DFT results

Task: estimate the r2SCAN result for MgAgSr2 (space group P4/mmm) (cell parameters taken from Sr2AgZn).
Answer: phonon resistivity ρph perpendicular to c at T = 300 K 18.79 μΩ cm, ρc (phonon-limited, 300 K) 21.23 μΩ cm, electron-phonon coupling constant λ 0.432 and electron mean free path at 300 K 7.121 nm

Task: estimate the r2SCAN result for Al4Au3PdSr2 (space group P-4m2).
Answer: DOS at EF 0.45 per eV per atom

Task: estimate the r²SCAN+rVV10 result for HfIn2I4Br2 (space group C2/m).
Answer: electron DOS effective mass 1.8 mₑ, conduction band effective density of states Nc at 300 K 5.9e+19 cm^-3, ΔE to next CB 0.32 eV, effective mass of holes 0.83 mₑ, DOS effective mass m*_DOS (holes) 1.4 mₑ and valence band effective density of states Nv at 300 K 4.1e+19 cm^-3

Q: What does r2SCAN give for Ga3Ru2Sr (space group Cmcm)?
A: The calculated bandgap is 0.0 eV.

Q: What does HSE06 give for Han purple (CuBaSi2O6) (space group I4/mmm)?
A: The max abs(m) in Cu atomic spheres is 0.74 Bohr magnetons.

Task: estimate the PET-OMat-S (machine-learned potential) result for NiMnYGe2 (space group I-4m2) (remark: without LO-TO splitting).
Answer: highest optical phonon frequency at Γ 272 cm^-1

Q: What does HSE06 with spin-orbit coupling where it matters, at 300 K give for Ga2Sr3As4 (space group C2/c)?
A: The hole density-of-states effective mass (HSE06) is 0.35 mₑ.

Q: What does PBE give for Gd2Ba3P4S16 (space group Pbcn)?
A: The a is 19.435 Å, the cell parameter along the b axis is 10.454 Å and the cell length c is 12.850 Å.
In experiments on it, a = 19.127, b = 10.28, c = 12.648 Å (293 K, diffraction, on the paper's own axes).

Q: What does HSE06 give for C12H7BrCl2O3S (space group P-1)?
A: The calculated lowest direct bandgap is 4.32 eV and the calculated Eg^SOC is 4.30 eV.

Task: estimate the r2SCAN result for H-type La2Si2O7 (space group P-1).
Answer: square root of the per-axis mean-square displacement (MSD) of La at 298 K 0.077 Å, square root of the per-axis mean-square displacement (MSD) of Si at 298 K 0.069 Å and square root of the per-axis mean-square displacement (MSD) of O at 298 K 0.091 Å

Task: estimate the r²SCAN+rVV10 result for ReNaO2F4 (space group P-42_1m).
Answer: formation energy from the elements -2.4 eV/atom

Task: estimate the r2SCAN result for SnCdPb3Te5 (space group R3m) (7% unlike-species pairs, R3m ordering).
Answer: formation energy from the elements -0.4 eV/atom

Q: What does r2SCAN give for a neutral O vacancy in Mg2GeO4 (space group Fd-3m) (O-rich)?
A: The formation energy before geometry optimization is 5.53 eV and the change in net magnetisation is 0.0 Bohr magnetons.

Q: What does r²SCAN+rVV10 give for TiRb2Sb2 (space group Ibam)?
A: The distance to the convex hull is 3 meV atom⁻¹, the cohesive energy is 3.01 eV/atom, the D_calc is 3.84 g/cc and the ΔHf (incl. SOC) is -0.575 eV/atom.

Q: What does r2SCAN give for monoclinic Dy2O3 (remark: 4f levels left out)?
A: The calculated lowest direct bandgap is 4.73 eV.
Experimentally, Dy2O3 (Ia-3) has a band gap of 5.0 eV.

Task: estimate the PBEsol result for Al2MgSe4 (space group I-42m) (remark: doubtful).
Answer: mh* (harmonic average over directions) 0.866 mₑ